Computed values

Task: estimate the DFT (r2SCAN) result for Sc5Bi4Se(110) surface in I4/mmm.
Answer: surface energy 0.43 J m-2

Q: What does DFT (r2SCAN) give for Ni2BiTe in P-6m2?
A: The Bi quadrupolar coupling constant C_Q (absolute value) is 281 MHz and the maximum bismuth nuclear quadrupole resonance (NQR) frequency is 46.9 MHz.

Task: estimate the r2SCAN+rVV10 result for AgAuAs2Te2 in P21.
Answer: bulk modulus B_0 33 GPa

Task: estimate the hybrid DFT (HSE06) result for Cl_O in ZnGa2O4 spinel (remark: further charges may be stable).
Answer: (0/+) donor level above the valence band 4.37 eV and (0/+) donor level below the conduction band 0.03 eV

Q: What does DFT (r2SCAN) give for cubic LaH2?
A: The interband ε_2 at 0.5 eV is 0.00, the interband ε_2 at 0.75 eV is 0.00, the interband ε_2 at 1 eV is 0.00, the interband ε_2 at 1.25 eV is 0.00, the interband ε_2 at 1.5 eV is 0.23 and the interband ε_2 at 2 eV is 11.

Q: What does DFT (r2SCAN) give for BaPd2P4 in I4/mmm?
A: The average volume of barium atoms by Bader partitioning is 25.8 Å^3, the average volume of palladium atoms by Bader partitioning is 19.9 Å^3 and the average volume of phosphorus atoms by Bader partitioning is 18.5 Å^3.

Task: estimate the r2SCAN+SOC result for TaRu5Si4 in P4/mmm.
Answer: average DOS within approximately ±0.2 eV of the Fermi level 0.348 states/eV per atom

Task: estimate the DFT (r2SCAN) result for BaPb3 in P63/mmc.
Answer: D_calc 9.13 g/cc, formation energy with respect to competing phases 8 meV per atom, crystal binding energy relative to isolated atoms 3.11 eV per atom and Fermi-level density of states 0.43 per eV per atom
As measured, BaPb3 (Mg3In type, R-3m) has a density of 9.62 g/cm³ (single crystal, X-ray density, single-crystal X-ray diffraction).

Task: estimate the r2SCAN+rVV10 result for Tl3Nd2NpS6 in C2/m.
Answer: electron effective mass m* 1.00 m_e

Q: What does r2SCAN+rVV10 give for BiGaO3 in R-3?
A: The elastic stiffness constant C11 is 195 GPa, the elastic stiffness constant C12 is 74.4 GPa, the elastic stiffness constant C13 is 28.2 GPa, the elastic stiffness constant C33 is 26.9 GPa, the elastic stiffness constant C44 is 26.2 GPa and the elastic stiffness constant C14 is 7.2 GPa.

Q: What does PBEsol+SOC give for Br substituting for O in O1-NiO2 in P-3m1 (8.33% Br)?
A: The net spin magnetisation per cell is 0.993 μ_B, the largest local magnetic moment (spin contribution) is 0.191 μ_B and the maximum absolute local orbital moment is 0.006 μ_B.

Q: What does OFR2 give for α-cristobalite GeO2 in P41212?
A: The cell volume per atom is 14.0 Å^3/atom.
In the lab, GeO2 (P42/mnm) shows a volume of 9.26 Å³/atom (diffraction).

Q: What does r2SCAN+rVV10 give for IrI3 in R-3?
A: The m*_DOS (electrons) is 7.9 m_e, the effective density of states in the conduction band at room temperature is 5.5e+20 per cm³, the energy offset of the second conduction band from the first is 0.00 eV, the hole effective mass is 1.5 m_e, the effective hole mass for density of states calculations is 4.6 m_e and the valence-band effective DOS at room temperature is 2.5e+20 per cm³.

Q: What does r2SCAN+rVV10 give for C22H14BrN3 in Cc?
A: The H–N nearest-neighbor distance is 1.01 Å, the C–H nearest-neighbor distance is 1.08 Å, the C–N nearest-neighbor distance is 1.16 Å, the C–C nearest-neighbor distance is 1.39 Å and the C–Br nearest-neighbor distance is 1.90 Å.

Q: What does DFT (r2SCAN) give for Sc4Zr2Sn3C3 in C2/c?
A: The average volume of scandium atoms by Bader partitioning is 10.9 Å^3, the average volume of zirconium atoms by Bader partitioning is 14.3 Å^3, the average volume of tin atoms by Bader partitioning is 31.6 Å^3 and the average volume of carbon atoms by Bader partitioning is 17.0 Å^3.

Q: What does HSEsol give for HfTa2TiN2 in Pm?
A: The calculated E_gap is 0.00 eV.

Task: estimate the r2SCAN+rVV10 with HSE06 band edges result for tetragonal Ba3SiO5(110) contacted by hexagonal WC(11-20) (remark: this method failed a lab check: a barrier's change between two metals on one substrate).
Answer: n-type Schottky barrier 1.98 eV and p-type Schottky barrier 2.96 eV

Q: What does r2SCAN+rVV10 give for BaAuBi in P63/mmc?
A: The percentage of solar radiation absorbed by an opaque slab is 55 %, the visible light transmission (VLT) through a 10 nm film is 24 %, the spectral extent of optical hyperbolicity is 0.00 eV and the mean imaginary dielectric constant ε₂ due to interband transitions at wavelengths of 800 to 2500 nm is 9.6.

Q: What does DFT (r2SCAN) give for Cr5Sb4 in I4/m?
A: The plasma energy ħω_p is 2.50 eV, the √⟨v_F²⟩ is 3.21 ×10⁵ m/s, the resistivity–mean free path product (ρλ) is 28.1 ×10⁻¹⁶ Ω m², the plasma frequency along the direction where it is lowest is 1.02 eV, the largest principal plasma frequency is 4.08 eV and the product of resistivity and electron mean free path along the most favourable axis is 11.0 ×10⁻¹⁶ Ω m².

Q: What does r2SCAN + spin-orbit coupling give for BaPtAs in P213 (remark: The undoped crystal's own electrons and holes change the coefficient by 10 μV/K or more up to 10²¹ per cm³ at 300 K, up to 10²¹ at 600 K and up to 10²¹ at 900 K, and the second set's often at heavier doping and lower temperature too. Those values, of which some even have their sign reversed, hang on the overlap, and on giving electrons and holes the same relaxation time. r2SCAN can close a real gap. HSE06 gives these bands no gap)?
A: The undoped Seebeck coefficient at room temperature in the density-of-states scattering model is -21 μV/K, the undoped Seebeck coefficient at 600 K in the density-of-states scattering model is -25 μV/K and the undoped Seebeck coefficient at 900 K in the density-of-states scattering model is -25 μV/K.

Task: estimate the hybrid DFT (HSE06) result for MgHgSe2 in Cm.
Answer: calculated minimum direct band gap 1.58 eV, calculated electronic band gap E_g with SOC included 1.48 eV and calculated smallest same-k valence-to-conduction gap with SOC 1.50 eV

Q: What does DFT (r2SCAN) give for CaNiRuGe2 in I-4m2?
A: The interband ε_2 at 3 eV is 13 and the interband ε_2 at 5 eV is 6.0.

Task: estimate the DFT (r2SCAN) result for alpha-BP3N6 (at a temperature of 300 K).
Answer: lattice thermal conductivity κ_L of an individual 100 nm crystallite along the a axis 27 W/m-K, lattice thermal conductivity along the b axis within a single 100 nm grain 26 W/m-K and lattice thermal conductivity κ_L of an individual 100 nm crystallite along the c axis 18 W/m-K

Q: What does hybrid DFT (HSE06) give for Ti4GaGeN2(11-20) surface in P-6m2 (4.5 Å thick film) (remark: doubtful: it includes the strain energy of another functional's geometry)?
A: The surface energy is 2.10 J m-2.

Task: estimate the DFT (PBEsol) result for Cs2SI3ClBr2 in Fmm2.
Answer: longitudinal wave velocity of the polycrystalline aggregate 2.070 km/s, transverse sound velocity v_t of the polycrystalline aggregate 1.151 km/s and θ_D^el 115.7 K

Q: What does DFT (r2SCAN) give for Ba3PbSn2O9 in P-3m1?
A: The hull distance is 9 meV per atom, the crystal binding energy relative to isolated atoms is 5.01 eV per atom, the D_calc is 7.57 g/cc and the energy of formation including the spin-orbit interaction is -2.251 eV per atom.

Task: estimate the r2SCAN with HSE06 band edges result for Si_As in Na3Cd2AsO6 in C2/m (at the defect's most favorable μ limit) (remark: further charges may be stable).
Answer: formation energy at the VBM for charge state 0 1.33 eV and formation energy at the VBM for charge state -1 2.75 eV

Q: What does r2SCAN+rVV10 give for C19H18N2 in P-1?
A: The hull distance is 150 meV per atom, the crystal binding energy relative to isolated atoms is 5.10 eV per atom and the D_calc is 1.28 g/cc.

Task: estimate the hybrid DFT (HSE06) result for Ga6(BO3)5F3 in P63/m.
Answer: calculated minimum direct band gap 6.68 eV and calculated electronic band gap E_g with SOC included 6.62 eV

Q: What does DFT (r2SCAN) give for Ti2PS in R3m?
A: The zz component of the P electric-field-gradient tensor in its principal axis system is 0.41 ×10²¹ V/m², the P-site field-gradient asymmetry parameter is 0.00, the zz component of the S electric-field-gradient tensor in its principal axis system is 1.36 ×10²¹ V/m², the S-site field-gradient asymmetry parameter is 0.00, the S quadrupolar coupling constant C_Q (absolute value) is 2.29 MHz and the maximum sulfur nuclear quadrupole resonance (NQR) frequency is 1.14 MHz.

Task: estimate the hybrid DFT (HSE06) result for In3Al2As2Sb3 in Cm.
Answer: calculated E_gap 0.74 eV

Task: estimate the DFT (r2SCAN) result for CaY4Ag5 in P4/mmm.
Answer: zz component of the Ca electric-field-gradient tensor in its principal axis system -0.92 ×10²¹ V/m², Ca-site field-gradient asymmetry parameter 0.00, Ca quadrupolar coupling constant C_Q (absolute value) 0.905 MHz and maximum calcium nuclear quadrupole resonance (NQR) frequency 0.194 MHz